First-principles data

hexagonal Nb<sub>3</sub>Co<sub>2</sub>In<sub>3</sub> [No. 189]
functional: MACE-MPA-0 (machine-learned potential)
remark: without LO-TO splitting
top zone-centre optical mode: 174 cm-1

rhombohedral LaRhPd<sub>2</sub>Al<sub>4</sub> [No. 166]
functional: r²SCAN
avg. Bader vol. (La): 25.4 Å3
avg. Bader vol. (Rh): 22.8 Å3
avg. Bader vol. (Pd): 26.6 Å3
avg. Bader vol. (Al): 10.7 Å3

B20 cobalt monosilicide
functional: MS2
modulus of elasticity in shear (isotropic): 125 GPa
isotropic modulus of elasticity E: 321 GPa
orientation-averaged Poisson's ratio: 0.282
C11: 412 GPa
C12: 161 GPa
C13: 161 GPa
observed: C11 = 345.3 GPa (single crystal, 300 K), C12 = 131.3 GPa (single crystal, 300 K)

CdP<sub>2</sub>(100) (Pna2<sub>1</sub>)/TlF(100) (Pbcm) interface
functional: r²SCAN+rVV10
separation work: 0.43 J m-2
closest atomic contact across the interface: 3.21 Å
dipole potential step across the interface: 0.37 eV

tetragonal CaLa<sub>2</sub>AlN [No. 123]
functional: r²SCAN+rVV10
B<sub>0</sub>: 67 GPa

monoclinic aluminum niobate(001) surface
functional: the study of adsorption in HSE06 (starting from r²SCAN's structures)
OH adsorption energy (HSE06): 1.97 eV

trigonal BiCo(PO<sub>4</sub>)<sub>2</sub> [No. 164]
functional: r²SCAN+U
abs(C<sub>Q</sub>) for Co: 233 MHz
highest-frequency Co NQR line: 49.9 MHz
EFG tensor eigenvalue V<sub>zz</sub> for P: -2.09 ×10²¹ V/m²
asymmetry parameter of the electric field gradient at P: 0.02

Ga5Al3TeSe7 [P3m1]
functional: PET-OMat-S+D3(BJ) (machine-learned potential)
remark: without LO-TO splitting
top zone-centre optical mode: 442 cm-1

cubic Ta<sub>12</sub>Ir<sub>3</sub>Rh [No. 202]
functional: PET-OMat-S (machine-learned potential)
E<sub>form</sub>: -0.44 eV/atom

SrS(100) (Fm-3m)/SiO<sub>2</sub>(001) (P4<sub>1</sub>2<sub>1</sub>2) interface
functional: r²SCAN+rVV10 with HSE06 band edges
valence band step from SiO<sub>2</sub> to SrS: 2.72 eV
conduction band step from SiO<sub>2</sub> to SrS: -1.42 eV

orthorhombic Ca<sub>2</sub>HfO<sub>4</sub> [No. 55]
functional: r²SCAN
ΔE(VB1–VB2): 0.02 eV

monoclinic ordered Mg<sub>0.5</sub>Cd<sub>0.5</sub>Te [No. 8]
functional: r²SCAN+rVV10 and r²SCAN
Fröhlich coupling constant α for electrons: 0.470
conduction-band polaron binding energy: 12 meV
conduction-band polaron mass: 0.17 mₑ
valence-band Fröhlich constant: 0.967
polaron binding energy for holes: 24 meV
average LO phonon energy: 25 meV

orthorhombic Ca<sub>3</sub>Zr<sub>2</sub>O<sub>7</sub> [No. 63]
functional: r²SCAN
remark: has imaginary modes
electronic contribution to the dielectric constant: 3.99
n: 2.00
optical anisotropy Δn: 0.031
below-gap reflectance: 0.111
α<sub>e</sub>: 19.5 Å³ per formula unit
largest ω<sub>LO</sub> among the polar modes: 787 cm-1

ZnGaAlSe4 [I-4], at 600 K
functional: r²SCAN
lattice contribution to the thermal conductivity along a within one grain of size 100 nm: 2.2 W/m-K
intragranular κ<sub>lat</sub> along the b axis (grain size 100 nm): 2.2 W/m-K
κ<sub>L</sub> along c in a single 100 nm grain: 3.0 W/m-K

orthorhombic RbPm<sub>2</sub>F<sub>7</sub> [No. 65]
functional: r²SCAN shifted to the HSE06 gap
remark: 4f levels left out
energy at which direct absorption first reaches 1 per micrometre: 8.47 eV
calculated absorption threshold measured from the band-gap energy: 0.11 eV
energy at which direct absorption first reaches 10 per micrometre: 10.17 eV
α<sub>dir</sub>(589 nm): 0.00 per μm
ideal PCE at 0.5 μm absorber thickness (direct transitions only): 0.0 %

tetragonal In<sub>4</sub>Sb<sub>3</sub>Se [No. 121]
functional: r²SCAN+rVV10
ε<sub>1</sub> at 633 nm: 13
imaginary part of the dielectric function at 633 nm: 3.3